Calculated properties

HSE12s+SOC run on CH4N2Se (space group No. 18) finished: theoretical band gap = 3.72 eV
HSE06 run on C18H22Br4Hg2S2 (space group No. 2) finished: theoretical band gap = 3.91 eV
GW (G0W0@HSE06) run on HgIn4As4Se (space group No. 160) finished: theoretical band gap = 0.32 eV
HSE06 run on CuGa(S1−xSex)2 (x = 0.625) (space group No. 122), randomly substituted solid solution finished: theoretical band gap = 1.61 eV
HSE06 run on Ba9La3Mg5Nb7O36 (space group No. 25) finished: theoretical band gap = 3.96 eV
G0W0 with spin-orbit coupling run on AlAsSe3 (space group No. 4) finished: theoretical band gap = 2.37 eV
r²SCAN run on ordered SrZr0.25Ti0.75O3 (space group No. 47) finished: theoretical band gap = 2.47 eV
r²SCAN+rVV10 run on L12 NbRu3 (space group Pm-3m), -0.8% biaxial strain in the (111) plane finished: theoretical band gap = 0.00 eV [experiment: unstrained NbRu3 (phase not stated): band gap 0 eV (a metal, no gap)]
HSE06+D3 run on C6H4BBrO2 (space group C2/c), -1.5% biaxial strain in the (001) plane finished: theoretical band gap = 4.77 eV
r²SCAN run on Ta3Mo2Rh (space group P4/mmm) finished: theoretical band gap = 0.00 eV
AK13 run on Gd2S3-type Y2O3, +1.6% biaxial strain in the (001) plane finished: theoretical band gap = 3.79 eV [experiment: unstrained Y2O3 (bixbyite, Ia-3): band gap 5.5 eV]
HSE06 run on Ca2CdIrO6 (space group No. 148) finished: theoretical band gap = 1.88 eV
r²SCAN+rVV10 run on Tl2Sn2S3 (space group No. 15) finished: theoretical band gap = 0.82 eV
r²SCAN+U run on MgTi2O2(PO4)2 (space group P21/c) finished: theoretical band gap = 3.80 eV [experiment: band gap 3.37 eV (powder, diffuse reflectance)]
HSE06 run on Cu6Br5Cl (space group No. 156) finished: theoretical band gap = 2.64 eV
HSE06 run on C12H18Br4 (space group No. 9) finished: theoretical band gap = 5.36 eV
HSE06 run on CrRh12Pt3 (space group No. 123) finished: theoretical band gap = 0.00 eV
r²SCAN+rVV10 run on C6H14I4N2O2Zn (space group No. 2) finished: theoretical band gap = 3.61 eV
HSE06 run on Y6IrS4 (space group Cmcm) finished: theoretical band gap = 0.00 eV
HSE06 run on Ca2ZnSbN (space group No. 123) finished: theoretical band gap = 0.00 eV
HSE06 run on TaVO4 (space group No. 14) finished: theoretical band gap = 2.55 eV
r²SCANh run on SrO (space group No. 129) finished: theoretical band gap = 4.70 eV [experiment: SrO (Fm-3m): band gap 5.77 eV]
OFR2 run on Y3WHf3N8 (space group No. 166) finished: theoretical band gap = 0.00 eV
HISS run on Pd2In3 (space group No. 164), +2% uniaxial strain along [11-20] finished: theoretical band gap = 0.00 eV